2H-AlN: theory against experiment

### Poisson's ratio
| source | value | notes |
|---|---|---|
| lab | 0.238 | ceramic, hot pressed, 2 um grains, 1% voids |
| lab | 0.23 | wurtzite, ceramic |
| lab | 0.25 | ceramic, 298 K |
| lab | 0.24 | ceramic, 298 K, hot-pressed |
| HSEsol | 0.249 | calculated |
| PBE+D3 | 0.249 | calculated |
| r2SCANh | 0.24 | calculated |
| PBE+D3(BJ) | 0.24 | calculated |
| LDA | 0.25 | calculated |
| CHGNet 0.3.0 (machine-learned potential) | 0.354 | calculated |
| GGA-PBE | 0.241 | calculated |
| BEEF-vdW | 0.234 | calculated |
| PBE0 | 0.244 | calculated |
| r²SCAN | 0.239 | calculated |
| AM05 | 0.251 | calculated |
| optB88-vdW | 0.238 | calculated |
| HSE | 0.244 | calculated |
| PW91 | 0.241 | calculated |

### Polarization
| source | value | notes |
|---|---|---|
| lab | 5.5 μC/cm² | spontaneous polarisation, wurtzite, along c, magnitude, from stacking fault potential, uncertainty 0.032, electron holography |
| r²SCAN | 135 μC/cm² | calculated |
| r2SCAN, at 0 K, by one route | 134.6 μC/cm² | calculated |

### Longitudinal speed of sound
| source | value | notes |
|---|---|---|
| lab | 10400 m/s, or 10.4 km/s | single crystal, thickness extensional mode |
| r²SCAN | 10.92 km/s | calculated |
| GGA-PBE | 10.54 km/s | calculated |
| PBEsol+D3 | 10.48 km/s | calculated |
| MACE-MPA-0 (machine-learned potential) | 10 km/s | calculated |
| GGA-PBEsol | 10.54 km/s | calculated |
| rev-vdW-DF2 | 10.59 km/s | calculated |
| revPBE+D3(BJ) | 10.55 km/s | calculated |
| r2SCAN+D3(BJ) | 10.89 km/s | calculated |
| MACE-MPA-0+D3(BJ) (machine-learned potential) | 9.932 km/s | calculated |
| HSE | 10.9 km/s | calculated |
| CHGNet 0.3.0 (machine-learned potential) | 9.834 km/s | calculated |
| SevenNet-0+D3(BJ) (machine-learned potential) | 10.11 km/s | calculated |
| rSCAN | 10.94 km/s | calculated |
| LDA | 10.56 km/s | calculated |

### Density
| source | value | notes |
|---|---|---|
| lab | 3.26 g/cm³ | point group 6mm |
| lab | 3.25 g/cm³ | ceramic |
| lab | 3.2 g/cm³ | wurtzite, technical-grade ceramic, approximate guide value |
| GGA-PBE | 3.197 g/cm³ | calculated |
| HSEsol | 3.32 g/cm³ | calculated |
| HSE | 3.28 g/cm³ | calculated |
| GGA-PBEsol | 3.253 g/cm³ | calculated |
| LDA | 3.314 g/cm³ | calculated |
| r²SCAN | 3.271 g/cm³ | calculated |
| rVV10 | 3.172 g/cm³ | calculated |
| r2SCAN+rVV10 | 3.28 g/cm³ | calculated |
| HSE06+D3 | 3.36 g/cm³ | calculated |
| r2SCANh | 3.29 g/cm³ | calculated |

### Lattice thermal conductivity at 300 K
| source | value | notes |
|---|---|---|
| lab | 285 W/(m K) | thermal conductivity, 295 K |
| lab | 180 W/(m K) | thermal conductivity, substrate ceramic |
| lab | 170 W/(m K) | thermal conductivity, packaging material |
| PET-OMAD-S (machine-learned potential) | 291.9 W/(m K) | calculated |
| PET-MAD-S 1.6+D3(BJ) (machine-learned potential) | 281.3 W/(m K) | calculated |
| r²SCAN | 332.9 W/(m K) | calculated |
| Boltzmann equation in the hybrid HSE06, by the Boltzmann equation in HSE06 | 333.2 W/(m K) | calculated |
| PET-OMAD-S+D3(BJ) (machine-learned potential) | 332.9 W/(m K) | calculated |
| PET-MAD-S 1.6 (machine-learned potential) | 279.3 W/(m K) | calculated |
| PET-OMat-S+D3(BJ) (machine-learned potential) | 317 W/(m K) | calculated |
| PET-OMat-S (machine-learned potential) | 272.9 W/(m K) | calculated |
| Boltzmann equation in the hybrid HSE06 | 332.9 W/(m K) | calculated |
| Boltzmann equation in r2SCAN | 336.8 W/(m K) | calculated |
| GGA-PBEsol | 309.9 W/(m K) | calculated |
| Boltzmann equation in PET-MAD, on a structure that the potential relaxed and DFT didn't, by the Boltzmann equation in a learned potential | 284.6 W/(m K) | calculated |

### Thermal expansion at 300 K
| source | value | notes |
|---|---|---|
| lab | 4.4 10⁻⁶/K | wurtzite, ceramic, 298 to 673 K |
| lab | 4.6 10⁻⁶/K | hexagonal |
| lab | 5.7 10⁻⁶/K | approximate design value |
| PET-OMAD-S (machine-learned potential) | 3.36 10⁻⁶/K | calculated |
| LDA | 2.738 10⁻⁶/K | calculated |
| fully quasi-harmonic phonons in HSE06 (with r2SCAN's k-mesh correction) | 2.9 10⁻⁶/K | calculated |
| r²SCAN | 2.86 10⁻⁶/K | calculated |
| first-order quasi-harmonic phonons in HSE06 (with r2SCAN's k-mesh correction) | 2.9 10⁻⁶/K | calculated |
| GGA-PBEsol | 2.964 10⁻⁶/K | calculated |

### Cohesive energy
| source | value | notes |
|---|---|---|
| lab | 5.76 eV per atom | heats of formation |
| r²SCAN | 5.82 eV/atom | calculated |
| AFQMC on cohesion (with the RPA's size correction) | 5.84 eV/atom | calculated |
| the RPA on formation and cohesion (on PBEsol's orbitals) | 5.56 eV/atom | calculated |
| GGA-PBE | 5.73 eV/atom | calculated |
| the RPA on formation and cohesion (on PBE's orbitals) | 5.61 eV/atom | calculated |
| r2SCAN+rVV10 | 5.95 eV/atom | calculated |
| diffusion Monte Carlo on cohesion (with LDA's fixed nodes) | 5.81 eV/atom | calculated |
| the RPA on formation and cohesion (on r2SCAN's orbitals) | 5.61 eV/atom | calculated |
| AFQMC | 5.853 eV/atom | calculated |

### Entropy at 300 K
| source | value | notes |
|---|---|---|
| lab | 20.2 J/(mol K) | standard entropy, single crystal, 298 K |
| lab | 20.8 J/(mol K) | standard entropy, 298 K |
| lab | 20.14 J/(mol K) | standard entropy, hexagonal, 298 K |
| lab | 20 J/(mol K) | standard entropy, wurtzite, 298 K |
| LDA | 20.26 J/(K mol AlN) | calculated |
| PET-OMAD-S (machine-learned potential) | 21.12 J/(K mol AlN) | calculated |
| r²SCAN | 19.63 J/(K mol AlN) | calculated |
| GGA-PBEsol | 20.84 J/(K mol AlN) | calculated |

### Pressure slope of the gap
| source | value | notes |
|---|---|---|
| lab | 49 meV/GPa | wurtzite |
| r²SCAN | 42.3 meV/GPa | calculated |

### Mean speed of sound
| source | value | notes |
|---|---|---|
| lab | 7.092 km/s | single crystal, average of measured single-crystal elastic constants |
| r²SCAN | 7.06 km/s | calculated |